In the lab, unstrained CoCrPt2 (P4/mmm) shows a volume of 13.66 Å³/atom (diffraction).
Q: What does PBEsol give for tetragonal CoCrPt₂ in P4/mmm (+1.5% (001) biaxial strain) (remark: doubtful)?
A: The volume per atom is 13 Å³ per atom.

Q: What does r2SCAN+DMFT at 600 K with a fixed double counting, paramagnetic give for NaTiVN3 in Pc (double counting: fixed, bands: r2scan, kelvin: 600)?
A: The Eg (DMFT, paramagnetic) is 0.0 eV, the maximum persistent local magnetic moment along one axis in the paramagnetic state (DMFT) is 0.50 μ_B and the largest DMFT instantaneous on-site magnetic moment (z component) is 1.67 μ_B.

Q: What does r2SCAN give for tetragonal Ag₃IrLa₄ in P4/mmm?
A: The La-5d N(EF) per eV per La atom is 1.08, the La-4f N(EF) per eV per La atom is 0.12, the Ir-5d N(EF) per eV per Ir atom is 0.38 and the Ag-4d N(EF) per eV per Ag atom is 0.078.

Task: estimate the r2SCAN result for Y8Ge5Sb in I-4.
Answer: mean Bader charge on yttrium atoms 1.59 e, mean Bader charge on germanium atoms -2.17 e and mean Bader charge on antimony atoms -1.90 e

Task: estimate the r2SCAN+rVV10 result for MoN(101̄0) (P6₃mc)/YSi₂(001) (I4₁/amd).
Answer: shortest interatomic distance across the interface 1.74 angstrom

Q: What does PBEsol give for tetragonal AlAu₅Li in P4/mmm?
A: The lowest optical phonon frequency at Γ (imaginary shown as negative) is 59.35 cm^-1, the ab-plane electron-phonon resistivity at 300 K is 8.238 micro-ohm cm, the phonon contribution to the c-axis resistivity at 300 K is 8.799 micro-ohm cm, the λep is 0.358 and the mean free path le of conduction electrons at 300 K is 13.53 nm.

Q: What does r2SCAN give for cubic Co₅CuSe₈ in F4̄3m?
A: The enthalpy of formation is -0.4 eV atom⁻¹.

Task: estimate the rVV10 result for monoclinic GaSbSe₂Te in Cm.
Answer: enthalpy of formation -0.2 eV atom⁻¹

Q: What does HSE06 give for P migration by the interstitial mechanism in Ga2O3 (β-phase, charge +5) (remark: In r2SCAN a form with the displaced host atom further from the guest, or the host further rearranged, lies up to 0.2 eV below the lowest compact form; this method missed its lab check)?
A: The diffusion barrier along [0 1 0] is 2.34 eV.

Q: What does r2SCAN with spin–orbit coupling give for monoclinic Be₂Br₈Pt in C2/m?
A: The valence-band spin splitting Δv is 0.00 meV, the k-linear spin-splitting coefficient of the valence band is 0.00 eV Å, the conduction band spin-splitting energy is 0.00 meV and the spin-splitting strength α in the conduction band is 0.00 eV Å.

Task: estimate the r2SCAN+rVV10 result for tetragonal Ba₃Br₈Eu in I4/mmm.
Answer: electron DOS mass mde 0.42 m_0, 300 K effective density of conduction-band states NC 6.9e+18 cm^-3, separation between the lowest conduction band and the next one of the same spin 0.36 eV, opposite-spin CB edge relative to the overall CB minimum 0.12 eV, valence-band density-of-states effective mass 17 m_0 and VB effective density of states at 300 K 1.8e+21 cm^-3

Q: What does r2SCAN with spin–orbit coupling give for tetragonal Cs₂F₇Mg₂Tl in I4/mmm?
A: The valence-band spin splitting Δv is 0.00 meV, the k-linear spin-splitting coefficient of the valence band is 0.00 eV Å, the conduction band spin-splitting energy is 0.00 meV and the spin-splitting strength α in the conduction band is 0.00 eV Å.

Q: What does r2SCAN give for rhombohedral InY₂Zn₁₆ in R3m?
A: The interband ε2 averaged over 800–2500 nm is 45.

Q: What does MACE-MPA-0 (machine-learned potential) give for orthorhombic InNa₃P₂ in Ibam?
A: The enthalpy of formation is -0.4 eV atom⁻¹.

Task: estimate the r2SCAN result for hexagonal RhSc₃Te₂Zr₃ in P6̄2m.
Answer: ε″ (interband, 3 eV) 12 and ε″ (interband, 5 eV) 8.1

Q: What does r2SCAN give for Zr5Bi2 in C2/c?
A: The DOS(EF) is 0.89 per eV per atom.